V6O13 (C2/m): theory against experiment

Formation energy: calculated: LAK -2.637 eV/atom; HSEsol -2.544 eV/atom; the learned potential PET-OMATPES, at its own relaxed structure and not DFT's -2.46 eV/atom; r2SCAN meta-GGA -2.591 eV/atom; r2SCAN+rVV10 -2.628 eV/atom; PBE+U -2.411 eV/atom; DFT (PBEsol) -2.417 eV/atom; vdW-DF3-opt2 -2.533 eV/atom; PBE+D3 -2.322 eV/atom; optB88-vdW -2.594 eV/atom; HSE06+D3 -2.403 eV/atom; DFT (PBE) -2.351 eV/atom; DFT-LDA -2.674 eV/atom; HSE06 hybrid DFT -2.481 eV/atom | expt.: -1062 kcal/mol, or -2.424 eV/atom (formation enthalpy, 298 K); -4456 kJ/mol, or -2.4307 eV/atom (formation enthalpy, 298 K); -4455 kJ/mol, or -2.4302 eV/atom (formation enthalpy)
Density: calculated: r2SCAN meta-GGA 3.95 g/cm³; r2SCAN+U+rVV10 3.95 g/cm³; HSE06 hybrid DFT 3.95 g/cm³; r2SCAN+U 3.92 g/cm³; DFT (PBE) 3.856 g/cm³ | expt.: 3.91 g/cm³
Volume: calculated: PBE0 11.37 Å³/atom; r2SCAN+D4 11.29 Å³/atom; r2SCAN meta-GGA 11.36 Å³/atom; rev-vdW-DF2 11.43 Å³/atom; optB86b-vdW 11.4 Å³/atom; PBEsol, at 300 K with vibrations, on the crystal relaxed again in that 11.32 Å³/atom; DFT-LDA 10.81 Å³/atom; HSEsol 11.08 Å³/atom; rVV10 11.75 Å³/atom; PBE+U 11.82 Å³/atom; DFT (PBEsol) 11.19 Å³/atom; r2SCAN+D3 11.28 Å³/atom; DFT (PBE) 11.64 Å³/atom; HSE06 hybrid DFT 11.37 Å³/atom | expt.: 11.49 Å³/atom (diffraction)